DFT results

Task: estimate the r2SCAN+rVV10 result for C14H12N6S2 (space group P-1).
Answer: electron effective mass 18.00 m0

Task: estimate the r2SCAN+rVV10 result for SnGe2F8 (space group C2/m).
Answer: electron effective mass along b 0.49 m0, electron effective mass along c 2.0 m0 and effective electron mass along a* 12 m0

Task: estimate the r2SCAN result for tetragonal Hf5Ga2Sb (space group I4/mcm, tetragonal).
Answer: DOS at the Fermi level 0.86 per eV per atom

Task: estimate the r2SCAN+rVV10 result for orthorhombic Rb2N3 (space group Fdd2, orthorhombic).
Answer: average volume per atom 38.5 Å³/atom

Task: estimate the PBEsol result for hexagonal BaCdOSe (space group P6_3mc, hexagonal).
Answer: minimum optical phonon frequency ω_min at the Γ point (imaginary modes negative) 40.86 cm^-1, ⟨ε∞⟩ 5.703, isotropic average of the lattice thermal conductivity tensor at 300 K 2.855 W/(m K), phonon thermal conductivity perpendicular to the c-axis at 300 K 3.269 W/(m K), lattice contribution to the c-axis thermal conductivity at 300 K 2.027 W/(m K) and direction-averaged lattice contribution to the thermal conductivity at 300 K with every element isotopically pure 2.884 W/(m K)

Task: estimate the r2SCAN result for TaMo2Fe9 (space group R-3m).
Answer: Ta 5d partial density of states at the Fermi level per eV per Ta atom 0.99, Mo 4d partial density of states at the Fermi level per eV per Mo atom 1.13 and Fe 3d partial density of states at the Fermi level per eV per Fe atom 0.59

Task: estimate the r2SCAN+rVV10 result for triclinic C10H8Cl2N2O3S2Sb2 (space group P-1, triclinic).
Answer: formation energy relative to the convex hull 331 meV atom⁻¹, cohesion energy 4.65 eV atom⁻¹, ρ_calc 2.40 g/cm^3 and formation energy E_f calculated with spin–orbit coupling (SOC) -0.223 eV atom⁻¹

Q: What does LDA give for SrPb2Te3 (space group P-3m1)?
A: The K0 is 46 GPa.

Task: estimate the r2SCAN result for tetragonal RhCuAg (space group P4/nmm, tetragonal).
Answer: avg. Bader charge (Rh) -0.11 e, avg. Bader charge (Cu) 0.15 e and avg. Bader charge (Ag) -0.04 e

Task: estimate the r2SCAN result for orthorhombic PN2H(001) (space group P2_12_12_1, orthorhombic) (outermost layer N, subsurface H).
Answer: specific surface energy 1.54 J/m^2

Q: What does r2SCAN give for rhombohedral LaRh4O8 (space group R-3m, rhombohedral)?
A: The modulus of rigidity is 58.1 GPa, the modulus of elasticity in tension is 150 GPa, the Poisson's ratio σ is 0.29, the ρ_calc is 6.32 g/cm^3, the bulk modulus is 109 GPa and the universal elastic anisotropy index is 1.6.

Task: estimate the r2SCAN with HSE06 band edges result for Bi vacancy in BiVO4 (space group Pbcn) (remark: further charges may be stable).
Answer: number of unpaired electrons per defect of charge +3 0.00, number of unpaired electrons per defect of charge +2 1, number of unpaired electrons per defect of charge +1 2 and number of unpaired electrons per defect of charge -3 0.00

Q: What does HSE06 give for triclinic In4Sn3O12(20-1) (space group P1, triclinic) (outermost layer O, subsurface O and O, from the bulk band edges)?
A: The conduction band minimum below the vacuum level is 5.24 eV.

Task: estimate the PBEsol result for orthorhombic ordered KNa0.5Li1.5NiO2 (space group C222, orthorhombic).
Answer: spin polarization near the Fermi level -96.70 %, Γ-point frequency of the computational cell's topmost phonon branch 688.7 cm^-1 and max. atomic spin moment ms 0.731 μ_B

Task: estimate the r2SCAN + spin-orbit coupling result for p-type carriers in tetragonal BaSe3 (space group P-42_1m, tetragonal) (remark: The undoped crystal's own electrons and holes change the coefficient by 10 μV/K or more up to 10¹⁸ per cm³ at 900 K, and the second set's often at heavier doping and lower temperature too. Those values hang on the gap, and on giving electrons and holes the same relaxation time. r2SCAN usually makes a gap too narrow. HSE06 gives these bands a gap of 1.85 eV).
Answer: thermopower S with 1e+18 carriers/cm³ at 600 K 764 uV/K, thermopower S with 1e+19 carriers/cm³ at 600 K 566 uV/K, thermopower S with 1e+20 carriers/cm³ at 600 K 373 uV/K and thermopower S with 1e+21 carriers/cm³ at 600 K 196 uV/K

Task: estimate the r2SCAN result for monoclinic SrPt4As6 (space group C2/c, monoclinic).
Answer: effective mass mn* for electrons 15° away from [101] 0.16 m0, electron effective mass along b 0.37 m0 and electron effective mass along a direction 20° from [100] 0.68 m0

Task: estimate the r2SCAN with HSE06 band edges result for Zn vacancy in Bi6ZnO7(PO4)2 (space group C2).
Answer: charge-state transition level (2+/1+) referenced to the VBM 1.38 eV and charge-state transition level (2+/1+) under the CBM 2.68 eV

Task: estimate the r2SCAN result for triclinic Li2Cu5Si4O14 (space group P-1, triclinic).
Answer: average volume per atom 10.8 Å³/atom
When it is measured, the volume is 10.82 Å³/atom (diffraction).

Q: What does r2SCAN give for rhombohedral TiAlO3 (space group R-3, rhombohedral) (under biaxial strain of +0.5% in the (0001) plane)?
A: The total magnetic moment per atom is 0.20 Bohr magnetons per atom.

Q: What does r2SCAN+U+rVV10 give for tetragonal Fr2VCl5 (space group P4/mmm, tetragonal)?
A: The minimum V–Cl interatomic distance is 2.37 Å and the minimum Fr–Cl interatomic distance is 3.61 Å.

Task: estimate the HSE06 + spin-orbit coupling result for p-type carriers in tetragonal HfGeSe (space group P4/nmm, tetragonal).
Answer: thermopower S with 1e+18 carriers/cm³ at 300 K 14 uV/K, thermopower S with 1e+19 carriers/cm³ at 300 K 17 uV/K, thermopower S with 1e+20 carriers/cm³ at 300 K 43 uV/K and thermopower S with 1e+21 carriers/cm³ at 300 K 38 uV/K

Task: estimate the MN12-SX result for tetragonal SrMg2Bi2 (space group I4/mmm, tetragonal) ((001) in-plane biaxial strain of +2%, no out-of-plane cell relaxation).
Answer: calculated band gap 0.69 eV

Task: estimate the r2SCAN result for Sc3NiIr2Sn3 (space group P-62m).
Answer: average volume per atom 18.1 Å³/atom

Task: estimate the r2SCAN result for tetragonal Ba2Au3Ga4Si (space group P-4m2, tetragonal).
Answer: ε″ (interband, 0.5 eV) 84, ε″ (interband, 0.75 eV) 62, ε″ (interband, 1 eV) 35, ε″ (interband, 1.25 eV) 30, ε″ (interband, 1.5 eV) 25 and ε″ (interband, 2 eV) 17